First-principles data

According to DFT-r2SCAN, Cs2IrH4F10 (P21/c) has an other spins edge below the valence band top of 0.26 eV and an other spins edge above the conduction band bottom of 2.43 eV.
According to DFT-r2SCAN, Mg2Pd5As (Pbam) has a resistivity times mean free path along worst axis of 24.8 ×10⁻¹⁶ Ω m².
According to DFT-r2SCAN, Tm6SeO12 (R-3) has a hole mass (in the ab plane) of 2.9 m_e and a hole mass (along c) of 8.3 m_e.
At the DFT-HSE06 level, scheelite-type AgTcO4 (I41/a) shows a theoretical band gap of 3.5 eV.
At the DFT-r2SCAN level, the Sr-Mn-Sn compound SrMnSn (P4/nmm) shows a quadrupole coupling size (Mn) of 4.73 MHz, a highest NQR line (Mn) of 1.42 MHz, a field gradient Vzz (Sn) of 3.01 ×10²¹ V/m² and a field gradient's asymmetry (Sn) of 0.00.
According to DFT (LDA), the cadmium mercury oxide CdHgO2 (Pmmn) has a volume of 13 Å³/atom. In the lab, CdHgO2 (C2/m) shows a volume of 15.04 Å³/atom (diffraction).
According to DFT-r2SCAN, Ag3SbS4 (Pmn21) has a shear modulus of 11.8 GPa, a Young's modulus of 32.8 GPa, a Poisson ratio of 0.39, a density of 4.92 g/cm³, a hydrostatic bulk modulus of 50.5 GPa and a universal anisotropy index of 0.32.
According to SCAN+rVV10, the magnesium lead tin sulfide MgPb2SnS4 (P2/m) (+2.4% [100] uniaxial strain, lateral dimensions fixed) has an energy relative to the unstrained cell of 3.608 meV/atom and a uniaxial stress, positive in tension of 2.238 GPa.